Calculated properties

TlBi2AuTe4 (R-3m) by r²SCAN+rVV10 => volume 31.3 Å³/atom
HfZrNb4N2 (P4mm), 1 + 1 superlattice by PET-OMAD-S (machine-learned potential) => volume 14.8 Å³/atom
Fr2Pb2Ge2O7 (P-3m1) by r²SCAN => volume 20.9 Å³/atom
ordered W0.125Mo0.875 (Cmmm) by HSE06 => volume 15.5 Å³/atom
ordered In0.5Ga0.5P0.5Sb0.5 (P3m1) by r²SCAN => volume 27.2 Å³/atom
Cs3Y2I9 (P63/mmc) by r²SCAN+rVV10 => volume 45.5 Å³/atom [expt.: volume 46.51 Å³/atom (diffraction)]
WPt5 (P-62m), under an applied pressure of 3 GPa by r²SCAN+SOC => volume 15.1 Å³/atom
HfZr2S3Se3 (R3) by LDA => volume 22.1 Å³/atom
Sr6GaN2 (C2/m) by r²SCAN+rVV10 => volume 32.1 Å³/atom
La0.5Y1.5O3 (Ia-3), random solid solution by r²SCAN => volume 15.8 Å³/atom
K2Ag (P6/mmm) by r²SCAN => volume 37.9 Å³/atom
Cd2GeSe4 (I-42m) by r²SCAN+rVV10 => volume 27.9 Å³/atom
Na2NbVS4 (P-6m2) by r²SCAN => volume 17.2 Å³/atom
KZn(O2)Cl3 (P2_1/c) by r²SCAN+rVV10 => volume 25.2 Å³/atom
MgPd3O4 (Pm-3n) by HSE06 => volume 11.4 Å³/atom
In4PS8 (F-43m) by r²SCAN => volume 22.7 Å³/atom
KCu3S2 (C2/m) by r²SCAN+D3 => volume 17.2 Å³/atom [expt.: volume 18.23 Å³/atom (diffraction)]
Sc6PTe3Se2 (C2/m) by r²SCAN => volume 22.6 Å³/atom
Cu(AsF6)F (Imma) by r²SCAN+U => volume 13.9 Å³/atom
YPd2Zn (Pmma) by r²SCAN => volume 18.8 Å³/atom
Ba2In2O5 (barium indium oxide) (I-42m) by PBEsol+D3 => volume 17.3 Å³/atom [expt.: Ba2In2O5 (Ima2): volume 16.97 Å³/atom (diffraction)]
Cs2NaAl3F12 (R-3m) by r²SCAN => volume 14.4 Å³/atom [expt.: volume 14.44 Å³/atom (diffraction)]
La7SnTa7MoO32 (P1) by r²SCANh => volume 13.7 Å³/atom
MoCuAl (Fmmm) by optPBE-vdW => volume 14.6 Å³/atom
Y3NiLiCuAl3 (P-62c), biaxially strained by +1.6% in the (0001) plane by PBEsol => volume 19.1 Å³/atom
alpha-YDS (P-1) by PET-OMAD-S (machine-learned potential) => volume 11.8 Å³/atom [expt.: volume 11.89 Å³/atom (diffraction)]
TiTa5B12 (P6/mmm) by r²SCAN => volume 9.0 Å³/atom
Ca3Ag2AuIn3 (P-62m) by r²SCAN => volume 24.2 Å³/atom
Ta2CrFe (Fm-3m) by MACE-MPA-0 (machine-learned potential) => volume 14.5 Å³/atom
CaMgRh2N2 (Fmmm) by AM05 => volume 14.3 Å³/atom
NaLuMg2Cd4Te8 (P-3m1) by r²SCAN+rVV10 => volume 33.3 Å³/atom
LuScTi2O7 (C2) by SevenNet-0+D3(BJ) (machine-learned potential) => volume 13.6 Å³/atom